| Element | Ionization potential (eV) |
|---|---|
| plutonium (Pu) | 6.03 |
| americium (Am) | 5.97 |
| Cm | 5.99 |
| Bk | 6.20 |
| Cf | 6.28 |
| Es | 6.37 |